DFT results

MgOsO4 in Cmmm
functional: HSE06
theoretical least direct gap: 1.72 eV

LiBH4 (lithium tetrahydridoborate) in P42/nmc
functional: r2SCAN
theoretical least direct gap: 6.33 eV

NbTeI3 in P2/c
functional: r2SCAN+rVV10
theoretical least direct gap: 0.69 eV

CsBe2(BO3)F2 (cesium beryllium borate fluoride) in R32
functional: HSE06
theoretical least direct gap: 7.84 eV
experiment: optical gap 8.23 eV (UV absorption edge)

LuTiNbO6 in Imm2
functional: HSE06
theoretical least direct gap: 3.01 eV
density: 7.40 g/cm³
energy above competing phases: 294 meV/atom

IrPS in Pca21
functional: HSE06
theoretical least direct gap: 3.35 eV

CsC6P in C2/m
functional: r2SCAN+rVV10
theoretical least direct gap: 0.66 eV

BeGaBS4 in I-4
functional: HSEsol
theoretical least direct gap: 3.65 eV
density: 3.13 g/cm³
energy above competing phases: -7 meV/atom

BaZnSiO4 (barium zinc orthosilicate) in P63
functional: r2SCANh
theoretical least direct gap: 5.23 eV
density: 4.72 g/cm³
energy above competing phases: 9 meV/atom

BiBr2Cl in C2/m
functional: HSE06+D3
theoretical least direct gap: 3.70 eV
density: 5.07 g/cm³
energy above competing phases: 14 meV/atom

MnSe2 (manganese diselenide) in Pnnm
functional: HSE06
theoretical least direct gap: 0.68 eV

NaCuHfS3 in Cmcm
functional: HSE06
theoretical least direct gap: 1.59 eV
experiment: NaCuHfS3 (Pnma): band gap 1.5 eV (powder, diffuse reflectance)